Computed values

MgTiCdGa (space group Pmmm), -1.5% biaxial strain in the (010) plane | HSE06 | calculated E_gap: 0.00 eV
MgAg4Sb2 (space group R-3m) | r2SCAN | shortest Ag–Sb bond length: 2.86 Å | nearest-neighbour Ag–Ag distance: 2.87 Å | shortest Mg–Sb bond length: 3.10 Å
monoclinic Zr3Pt4Zn2 (space group No. 12) | r2SCAN | calculated E_gap: 0.00 eV
amorphous AlN, Al-site vanadium, mean over sites | HSE06 (remark: this method missed its lab check in oxides; a learned potential made the glass) | vertical charge transition level above the VBM, charge +2 to +1: 1.36 eV | vertical transition level (+2 → +1), depth below the conduction band minimum: 2.16 eV | vertical charge transition level above the VBM, charge +1 to 0: 2.28 eV | vertical transition level (+1 → 0), depth below the conduction band minimum: 1.24 eV | vertical charge transition level above the VBM, charge 0 to +1: 0.63 eV | vertical transition level (0 → +1), depth below the conduction band minimum: 2.89 eV
HoRh(110) deposited on In(101) | r²SCAN+rVV10 | ideal work of separation: 1.99 J m⁻² | shortest distance across the interface: 2.64 Å | V_CPD: -0.22 eV
tetragonal ZrMoN(001) slab (space group No. 129) | r2SCAN | H adsorption energy (r2SCAN): 0.48 eV | *OH adsorption energy ΔE from r2SCAN: -0.821 eV | atomic hydrogen adsorption energy minus OH adsorption energy from the r²SCAN meta-GGA: 1.31 eV
tetragonal Cu2CdCl4 (space group No. 111) | r2SCAN | conduction-band effective mass: 0.37 m_e
monoclinic CoSeO4·H2O (space group No. 15) | r²SCAN+U | Co 3d electron count per atom (filled states): 7.2 | mean energy of the filled cobalt 3d states measured from the valence band edge: -2.15 eV | H 1s electron count per atom (filled states): 0.4 | mean energy of the filled hydrogen 1s states measured from the valence band edge: -7.77 eV | Se 4p electron count per atom (filled states): 1.4 | mean energy of the filled selenium 4p states measured from the valence band edge: -6.11 eV
crystalline Ag3Ni on amorphous ZrO2 with 2 O/nm² between them | r2SCAN (remark: a learned potential made the glass) | separated-electrode WF: 5.329 eV | ideal work of separation with unrelaxed surfaces: 1.807 J m⁻²
w-boron nitride (space group No. 186), at 600 K | r2SCAN | κ_ph: 320 W m⁻¹ K⁻¹ | lattice thermal conductivity without isotope scattering: 470 W m⁻¹ K⁻¹ | lattice thermal conductivity at a crystallite size of 100 nm: 190 W m⁻¹ K⁻¹ | lattice heat diffusivity: 64 mm²/s | isochoric heat capacity per unit volume: 4.98 MJ/(m³ K) | heat-capacity-weighted anharmonic phonon linewidth as a percentage of frequency: 0.15
monoclinic yttrium metaphosphate (space group No. 9) | r2SCAN | elastic tensor component C46: 9.7 GPa
monoclinic C6H8O2 (space group No. 12) | r²SCAN+rVV10 | atomic volume: 7.7 Å^3/atom; vs experiment: volume = 8.25 Å³/atom (190 K, diffraction)
cubic Cr4SiSe8 (space group No. 216) | r2SCAN | bulk/shear modulus ratio: 1.87 | longitudinal elastic wave velocity (v_l): 4.33 km s⁻¹ | shear sound velocity: 2.42 km s⁻¹ | average sound velocity: 2.69 km s⁻¹ | θ_D: 287 K | glass limit of κ_lat: 0.66 W m⁻¹ K⁻¹
tetragonal EuPdPtAl2 (space group No. 129) | r2SCAN | worst-axis ρ_0λ: 25.7 ×10⁻¹⁶ Ω m²
NiPd2Te4 (space group C2/m) | r2SCAN | imaginary part of the interband dielectric function at 0.5 eV: 134 | imaginary part of the interband dielectric function at 0.75 eV: 81 | imaginary part of the interband dielectric function at 1 eV: 51 | imaginary part of the interband dielectric function at 1.25 eV: 33 | imaginary part of the interband dielectric function at 1.5 eV: 23 | imaginary part of the interband dielectric function at 2 eV: 15
orthorhombic TaW3Mo4Ru4Pt4 (space group No. 71), -1.5% biaxial strain in the (001) plane | PET-OMat-S (machine-learned potential) | atomic volume: 15.0 Å^3/atom
rhombohedral K4HgP2 (space group No. 166) | r²SCAN+rVV10 | bulk/shear modulus ratio: 2.11 | longitudinal elastic wave velocity (v_l): 3.33 km s⁻¹ | shear sound velocity: 1.79 km s⁻¹ | average sound velocity: 2.00 km s⁻¹ | θ_D: 182 K | glass limit of κ_lat: 0.36 W m⁻¹ K⁻¹
Rb4ScPu3Se8 (space group R-3m) | r²SCAN+rVV10 | atomic volume: 30.6 Å^3/atom
orthorhombic Y12Ni5Sn (space group No. 71) | r2SCAN | R(450 nm): 50 % | R(550 nm): 52 % | R(633 nm): 51 % | R(650 nm): 52 %
monoclinic BaBSe3 (space group No. 14) | r²SCAN+rVV10 | elastic tensor component C44: 7.3 GPa | elastic tensor component C55: 24.6 GPa | elastic tensor component C66: 21.6 GPa | elastic tensor component C15: -0.6 GPa | elastic tensor component C25: 2.7 GPa | elastic tensor component C35: 0.0 GPa
monoclinic MnNi8Al2 (space group No. 12) | r2SCAN | worst-axis ρ_0λ: 12.9 ×10⁻¹⁶ Ω m² | spin polarisation of the current: 73 %
rhombohedral Sc4Ni2RhAu (space group No. 166) | r2SCAN | principal EFG component V_zz at the Ni site: -0.30 ×10²¹ V/m² | Ni quadrupolar asymmetry parameter η_Q: 0.00 | absolute value of the nuclear quadrupole coupling constant of nickel: 1.16 MHz | position of the highest-frequency peak in the nickel NQR spectrum: 0.581 MHz | principal EFG component V_zz at the Rh site: 1.61 ×10²¹ V/m² | Rh quadrupolar asymmetry parameter η_Q: 0.00
trigonal HfPtS4 (space group No. 164), +2% biaxial strain in the (0001) plane | rVV10 | lowest zone-center optical phonon frequency (negative if imaginary): 28.08 cm^-1
cubic TaRuCoGa (space group No. 216), +1% biaxial strain in the (111) plane | OFR2 | atomic volume: 13.9 Å^3/atom